Within DFT (PBEsol), Sn4In4AuAg3 (P-43m) is found to have an atomic volume of 24.1 A^3/atom.
stishovite (silica) was studied in non-SCC DFTB (tight binding), where its atomic volume equals 7.5 A^3/atom. When SiO2 (P42/mnm) is measured, the volume is 7.75 Å³/atom (diffraction).
Within r2SCAN+rVV10, WTlKS4 (P2_1/m) is found to have an atomic volume of 27.9 A^3/atom.
Within r2SCAN+rVV10, C5H4CuNS (C2/c) is found to have an atomic volume of 11.5 A^3/atom.
Within r2SCAN meta-GGA, Ni2Ca3Si7 (Cmmm) is found to have an atomic volume of 16.9 A^3/atom.
Within r2SCAN meta-GGA, K2SCl4I2 (I4/m) is found to have an atomic volume of 31.2 A^3/atom.
Within rVV10, Sn2S2SeTe (P3m1) (-0.5% uniaxial strain along [1-100]) is found to have an atomic volume of 26.6 A^3/atom.
InZn2PN4 (Pmn2_1) was studied in r2SCAN meta-GGA, where its atomic volume equals 11.5 A^3/atom.